With a hybrid's calculation of manganese's light (HSE06 ΔSCF on r2SCAN+U's structure, scaled to measurement), we obtain for cubic ordered Mg0.75Zn0.25O in #221 a luminescence energy of divalent manganese of 1.745 eV.
With a hybrid's calculation of manganese's light (HSE06 ΔSCF on r2SCAN+U's structure, scaled to measurement), we obtain for orthorhombic Al2 Ca1 S4 in #70 a luminescence energy of divalent manganese of 2.152 eV.
Calculations on trigonal F2 O6 S2 Zn1 in #147 with a hybrid's calculation of manganese's light (HSE06 ΔSCF on r2SCAN+U's structure, scaled to measurement) yield a luminescence energy of divalent manganese of 2.05 eV.
Calculations on orthorhombic Ba4 Mg1 O30 Ta10 in #44 with a hybrid's calculation of manganese's light (HSE06 ΔSCF on r2SCAN+U's structure, scaled to measurement) yield a luminescence energy of divalent manganese of 1.917 eV.
Calculations on rhombohedral As1 Ca1 K1 O4 in #148 with a hybrid's calculation of manganese's light (HSE06 ΔSCF on r2SCAN+U's structure, scaled to measurement) yield a luminescence energy of divalent manganese of 1.972 eV.
Calculations on monoclinic As2 Ba1 O8 Zn2 in #14 (ion: Mn2+) with a hybrid's calculation of manganese's light (HSE06 ΔSCF on r2SCAN+U's structure, scaled to measurement) yield a luminescence energy of divalent manganese of 1.761 eV.
With a hybrid's calculation of manganese's light (HSE06 ΔSCF on r2SCAN+U's structure, scaled to measurement), we obtain for MgInO(BO3) warwickite a luminescence energy of divalent manganese of 1.86 eV.
Calculations on Zn2SiO4 in Pbca with a hybrid's calculation of manganese's light (HSE06 ΔSCF on r2SCAN+U's structure, scaled to measurement) yield a luminescence energy of divalent manganese of 2.306 eV.
Calculations on CaZn2F6 in Pnma (ion: Mn2+) with a hybrid's calculation of manganese's light (HSE06 ΔSCF on r2SCAN+U's structure, scaled to measurement) yield a luminescence energy of divalent manganese of 2.132 eV.
Calculations on tetragonal Be1 N4 Si2 Zn1 in #82 with a hybrid's calculation of manganese's light (HSE06 ΔSCF on r2SCAN+U's structure, scaled to measurement) yield a luminescence energy of divalent manganese of 1.952 eV.
With a hybrid's calculation of manganese's light (HSE06 ΔSCF on r2SCAN+U's structure, scaled to measurement), we obtain for tetragonal Ga1 Ge2 Lu3 Mg2 O12 in #142 a luminescence energy of divalent manganese of 1.64 eV.